First-principles data

Ce2MnIr4As3 (P-4m2) was studied in DFT-PBEsol (remark: not the ground state), where its net magnetic moment μ equals 0.24 Bohr magnetons per atom.

Within hybrid DFT (HSE06), Al2Si2O7 (C2/m) is found to have a net magnetic moment μ of 0.00 Bohr magnetons per atom.

α-silver(II) sulfate (C2/c) was studied in DFT (r2SCAN), where its net magnetic moment μ equals 0.00 Bohr magnetons per atom.

Ba2FePbO6 (Fm-3m) (at a pressure of 6 GPa) was studied in LAK (remark: not the ground state), where its net magnetic moment μ equals 0.40 Bohr magnetons per atom.

Ti6NiZn5 (Immm) was studied in DFT (r2SCAN), where its net magnetic moment μ equals 0.00 Bohr magnetons per atom.

Within r2SCAN+U, La2CoIrO6 (P2_1/c) is found to have a net magnetic moment μ of 0.40 Bohr magnetons per atom.

Ca5In2Sb6 (Pbam) was studied in HSE06+D3, where its net magnetic moment μ equals 0.00 Bohr magnetons per atom.

Within DFT (r2SCAN), CrRhAs (P-62m) is found to have a net magnetic moment μ of 0.00 Bohr magnetons per atom.

HgCd3Te4 (I-42m) was studied in r2SCAN+rVV10, where its net magnetic moment μ equals 0.00 Bohr magnetons per atom.

Within r2SCAN+rVV10, Ag2BiIO6 (R-3) is found to have a net magnetic moment μ of 0.00 Bohr magnetons per atom.

V4Ru3Co(110) surface (P4/mmm) (10.5 Å thick) was studied in DFT-PBEsol, where its net magnetic moment μ equals 0.03 Bohr magnetons per atom.

Within HSE06+D3(BJ), C10H12Br2CuN4O2 (P-1) (at a pressure of 1 GPa) is found to have a net magnetic moment μ of 0.03 Bohr magnetons per atom.

Within hybrid DFT (HSE06), HgZn7In8P8S8 (P1) is found to have a net magnetic moment μ of 0.00 Bohr magnetons per atom.

Within DFT (r2SCAN), CaIrCu (Imma) is found to have a net magnetic moment μ of 0.10 Bohr magnetons per atom.

Within DFT (r2SCAN), FeCo2Sn (P4/mmm) (-0.8% biaxial strain in the (001) plane) is found to have a net magnetic moment μ of 1.47 Bohr magnetons per atom. Experimentally, FeCo2Sn (Fm-3m) has a saturation moment per atom of 1.295 μB (film, 5 K, magnetometry).

BaSrLaFeO6 (F-43m) was studied in PBEsol+SOC (remark: not the ground state), where its net magnetic moment μ equals 0.30 Bohr magnetons per atom.

Fe3Pd4Cu (P4/mmm) was studied in DFT (r2SCAN), where its net magnetic moment μ equals 1.35 Bohr magnetons per atom.

TlMnBr6 (C2/m) was studied in r2SCAN+U+rVV10, where its net magnetic moment μ equals 0.00 Bohr magnetons per atom.

A15 V3Sb (Pm-3n) was studied in DFT (r2SCAN), where its net magnetic moment μ equals 0.00 Bohr magnetons per atom.

Co2FeSi (Pm-3m) was studied in DFT (r2SCAN), where its net magnetic moment μ equals 1.44 Bohr magnetons per atom. In the lab, Co2FeSi (L2_1, Fm-3m) shows a saturation moment per atom of 1.5 μB (ordered bulk samples).

Mn2CoSn (F-43m) ((111) biaxial strain, ε = +1%) was studied in DFT (r2SCAN) (remark: doubtful: a reported test of magnetic order or of stability may not show what is said of it), where its net magnetic moment μ equals 2.25 Bohr magnetons per atom. In the lab, unstrained Mn2CoSn (F-43m) shows a saturation moment per atom of 0.745 μB (polycrystal, 5 K, SQUID).

Within r2SCAN+U, BaMgTiF7 (P2_1/c) is found to have a net magnetic moment μ of 0.10 Bohr magnetons per atom.

Li2Zn2Mo2O9 (P-3c1) was studied in hybrid DFT (HSE06), where its net magnetic moment μ equals 0.00 Bohr magnetons per atom.

Within r2SCAN+U, CaMn2PuO6 (Cm) is found to have a net magnetic moment μ of 1.20 Bohr magnetons per atom.